Computed values

When ThPdSi (space group P63mc) (pH: 7) is calculated with a Pourbaix diagram (r²SCAN, with tabulated energies of ions and oxides), the ΔG_pbx (pH 7, 1.23 V) is 6.36 eV/atom, the fraction of non-O, non-H atoms dissolved or released as gas at pH 7 and 1.23 V is 33 % and the volume of oxygen-bearing solid decomposition products relative to the original volume at 1.23 V and pH 7 is 1.1.